Formula & Symmetry & Theory & Cell volume per atom [A^3/atom] & expt. \\
\hline
As2O2Se & I4/mmm & LDA & 14.1 & - \\
Fe1 Ni1 & R-3m, #166 & MEAM (force field) & 11.5 & Fe1 Ni1 (P4/mmm): volume 11.49 Å³/atom (diffraction) \\
Bi2 O6 Pb1 Sn1 & R3, #146 & HSEsol & 15.3 & - \\
Cd1 I4 K1 Rb1 & P2$_1$/m, #11 & r2SCAN+rVV10 & 43.3 & - \\